HSE06 run on Al2GaP2As in I4mm, +1.5% biaxial strain parallel to (110) finished: calculated bandgap = 0.00 eV
HSE06 run on chalcopyrite CdSiAs2 in I-42d, +2% biaxial strain in the (100) plane, other dimensions held finished: calculated bandgap = 1.14 eV; vs experiment: unstrained CdSiAs2 (I-42d): band gap 1.55 eV
LDA (VWN) run on L12 VPt3, +3% biaxial strain parallel to (001) finished: calculated bandgap = 0.00 eV
HSE06 run on C18H13ClN2O in P-1 finished: calculated bandgap = 2.14 eV
HSE06 run on Cu2SnS3 in Fdd2 finished: calculated bandgap = 0.53 eV
DSH run on Co4P4SeS3 in R3, (10-10) plane strained biaxially by +2.4%, remaining dimensions unchanged finished: calculated bandgap = 2.11 eV
HSE06 run on Pb2Sn2Se2STe in Cm, (001) plane strained biaxially by +3%, remaining dimensions unchanged finished: calculated bandgap = 0.82 eV
HSE06 run on Mn2RuSe4 in C2/m finished: calculated bandgap = 0.00 eV
r2SCAN+rVV10 run on TcOCl2 in C2/m finished: calculated bandgap = 0.00 eV
HSE06 run on TaVIr10 in C2/m finished: calculated bandgap = 0.00 eV
HSE06 run on chalcopyrite CdGeAs2 in I-42d finished: calculated bandgap = 0.52 eV; vs experiment: band gap 0.57 eV
GW (G0W0@PBEsol) run on InAlSb2 in P3m1, -0.75% biaxial strain parallel to (0001) finished: calculated bandgap = 0.94 eV